Q: What does DFT (PBEsol) give for Co<sub>3</sub>AuSn<sub>2</sub> (space group P-3m1) (FM spin arrangement)?
A: The magnetic moment per atom is 0.29 μB per atom.

Task: estimate the r2SCAN meta-GGA result for Mg<sub>8</sub>CuAs<sub>6</sub> (space group P31m).
Answer: volume 20.5 Å³/atom

Task: estimate the r2SCAN with spin–orbit coupling result for CB electrons in GaP.
Answer: (S²σ/τ)_max at T = 300 K 22 ×10¹⁰ W/(m K² s), (S²σ/τ)_max at T = 600 K 77 ×10¹⁰ W/(m K² s) and (S²σ/τ)_max at T = 900 K 150 ×10¹⁰ W/(m K² s)

Task: estimate the r2SCAN+rVV10 result for KUBr<sub>6</sub> (space group C2/m).
Answer: volume 36.2 Å³/atom

Task: estimate the r2SCAN meta-GGA result for the (10-10) face of ZnSnF<sub>6</sub> (space group R-3) (thickness t = 7.6 Å).
Answer: surface energy γ 0.81 J m-2

Q: What does r2SCAN meta-GGA give for NdRu2O5 (space group Cmcm)?
A: The volumetric mass density is 7.37 g/cm^3, the energy relative to competing phases is 156 meV/atom and the D(E<sub>F</sub>) is 0.29 per eV per atom.

Q: What does r2SCAN meta-GGA give for Ca<sub>3</sub>Y<sub>3</sub>Pt<sub>4</sub> (space group Amm2)?
A: The formation energy is -1.02 eV per atom.

Task: estimate the HSE03 result for Zr<sub>3</sub>Pt (space group Pm-3n).
Answer: softest optical mode frequency at q = 0 (negative if unstable) 93.86 1/cm

Task: estimate the r2SCAN meta-GGA result for La<sub>3</sub>B<sub>2</sub>N<sub>5</sub> (space group P2<sub>1</sub>/c).
Answer: n(La 5d) per atom summed over filled states 1.4, mean energy of the filled lanthanum 5d states measured from the valence band edge -2.49 eV, n(La 4f) per atom summed over filled states 0.2, mean energy of the filled lanthanum 4f states measured from the valence band edge -1.60 eV, n(B 2p) per atom summed over filled states 1.2 and mean energy of the filled boron 2p states measured from the valence band edge -4.51 eV

Q: What does r2SCAN+rVV10 with HSE06 band edges give for Amm2 BaTiO3(100) on P42/nmc ZrO2(001)?
A: The valence-band offset (BaTiO<sub>3</sub> minus ZrO<sub>2</sub>) is 0.91 eV and the conduction-band offset (BaTiO<sub>3</sub> minus ZrO<sub>2</sub>) is -1.27 eV.

Task: estimate the r2SCAN meta-GGA result for Sr2Ge3O8 (space group P-3).
Answer: formation energy -2.26 eV per atom

Task: estimate the DFT (PBEsol) result for ordered InAl<sub>0.5</sub>Ga<sub>0.5</sub>Se<sub>3</sub> (space group P1) (remark: doubtful).
Answer: static relative permittivity 12.2

Task: estimate the r2SCAN meta-GGA result for ZrNiAs (space group P6<sub>3</sub>/mmc).
Answer: reflectivity for light of wavelength 450 nm 44 %, reflectivity for light of wavelength 550 nm 49 %, reflectivity for light of wavelength 633 nm 51 % and reflectivity for light of wavelength 650 nm 50 %

Q: What does r2SCAN+rVV10 give for TaV<sub>3</sub>Te<sub>8</sub> (space group P-6m2)?
A: The n(Ta 5d) per atom summed over filled states is 4.1, the DOS-weighted average of E − E<sub>F</sub> over occupied Ta 5d states is -2.45 eV, the n(V 3d) per atom summed over filled states is 3.9, the DOS-weighted average of E − E<sub>F</sub> over occupied V 3d states is -1.76 eV, the n(Te 5s) per atom summed over filled states is 1.8 and the DOS-weighted average of E − E<sub>F</sub> over occupied Te 5s states is -11.23 eV.

Q: What does r2SCAN meta-GGA give for YAlIrO<sub>6</sub> (space group P-31c) (at a temperature of 600 K)?
A: The median free path ℓ of the phonons that carry heat is 17 nm, the median group velocity of heat-carrying phonons is 3.1 km/s and the median lifetime of the phonons responsible for heat conduction is 5.1 ps.

Q: What does HSE06+BSE give for GeH<sub>3</sub>Cl (space group Cmc2<sub>1</sub>) (pressure: 3 GPa)?
A: The binding energy of the lowest zero-momentum exciton is 0.836 eV, the energy of the lowest optically active exciton is 5.242 eV and the BSE refractive index at 589 nm is 2.022.

Q: What does r2SCAN meta-GGA give for Mn<sub>8</sub>Co (space group I4/mmm)?
A: The volume is 14.1 Å³/atom.

Task: estimate the r2SCAN meta-GGA result for V<sub>5</sub>Mo<sub>4</sub>Zn (space group P4/mmm).
Answer: wavelength of the dip in R(λ) 410 nm and reflectivity at the dip 55 %

Task: estimate the r2SCAN meta-GGA result for Mo<sub>3</sub>Pt (space group P2/m).
Answer: volumetric mass density 12.92 g/cm^3, mean nearest-neighbor separation 2.668 angstrom, lattice parameter a 2.676 angstrom, lattice parameter b 4.205 angstrom, lattice constant c 5.575 angstrom and β angle of the conventional unit cell 98.40 °

Q: What does r2SCAN meta-GGA give for Mg<sub>6</sub>Al<sub>2</sub>N (space group Fm-3m)?
A: The volume is 18.1 Å³/atom.

Task: estimate the DFT (PBEsol) result for Ti<sub>2</sub>ZrVGe<sub>2</sub> (space group P-4m2) ((001) plane strained biaxially by -0.5%).
Answer: density of electronic states g(E) within roughly 0.2 eV on either side of the Fermi level 0.857 states/eV per atom, elastic strain energy 0.633 meV/atom and average in-plane normal stress (+ tensile, − compressive) -1.345 GPa

Task: estimate the r2SCAN+rVV10 with HSE06 band edges result for a Sn dopant on an As site (Sn<sub>As</sub>) in InAsSe<sub>3</sub> (space group C2/m) (growth conditions most conducive to defect formation) (remark: further charges may be stable).
Answer: formation energy at the VBM for charge state +1 0.13 eV, formation energy at the VBM for charge state 0 0.56 eV and formation energy at the VBM for charge state -1 0.95 eV

Task: estimate the DFT-LDA result for MnS (space group I-4m2).
Answer: volume 18.6 Å³/atom
Experiment gives MnS (F-43m) a volume of 21.95 Å³/atom (diffraction).

Task: estimate the HSE06 with spin–orbit coupling result for CB electrons in YAuSn (space group P6<sub>3</sub>mc).
Answer: absolute Seebeck coefficient S(T = 300 K) at doping level N = 1e+18 cm⁻³ -15 uV/K, absolute Seebeck coefficient S(T = 300 K) at doping level N = 1e+19 cm⁻³ -15 uV/K, absolute Seebeck coefficient S(T = 300 K) at doping level N = 1e+20 cm⁻³ -18 uV/K and absolute Seebeck coefficient S(T = 300 K) at doping level N = 1e+21 cm⁻³ -24 uV/K

Task: estimate the r2SCAN meta-GGA result for RbBrF2 (space group R-3m).
Answer: softest optical mode frequency at q = 0 (negative if unstable) 67.40 1/cm

Q: What does r2SCAN meta-GGA give for hP12-WB2 (space group P63/mmc)?
A: The volume is 9.1 Å³/atom.
When it is measured, the volume is 8.91 Å³/atom (diffraction).

Task: estimate the r2SCAN meta-GGA result for Ba<sub>3</sub>SnO<sub>5</sub> (space group I4/mcm).
Answer: incompressibility 68 GPa

Q: What does r2SCAN meta-GGA give for the (011) face of CuPSe (space group Pnma)?
A: The work function Φ is 5.31 eV.

Task: estimate the r2SCAN+rVV10 result for amorphous Ge10Se90 (remark: a learned potential made the glass).
Answer: specific mass 4.22 g/cm^3

Q: What does r2SCAN meta-GGA give for Ta<sub>4</sub>AlC<sub>2</sub>P (space group P-6m2)?
A: The ρ × λ (worst axis) is 27.1 ×10⁻¹⁶ Ω m².

Task: estimate the r2SCAN meta-GGA result for a random solid solution of Zr(O<sub>0.9375</sub>Te<sub>0.0625</sub>)<sub>2</sub> (space group P2<sub>1</sub>/c) (remark: The cell didn't keep the structure that is given, since its atoms moved up to 1.7 Å from their sites, so its values are those of a distorted form).
Answer: alloy formation energy relative to the end members 139.7 meV/atom, alloy interaction parameter 3.577 eV per shared site, volumetric mass density 5.55 g/cm^3 and relative volume of mixing ΔV<sub>mix</sub>/V<sub>Vegard</sub> 8.5 %

Task: estimate the r2SCAN meta-GGA result for K2Zn3O4 (space group C2/c).
Answer: electron Fröhlich coupling constant 1.78, e⁻ polaron binding energy 91 meV, polaron mass for electrons 0.46 m_e, Fröhlich polaron coupling constant for holes 4.78, polaronic binding energy of a hole 256 meV and polaron-renormalized hole effective mass 9.2 m_e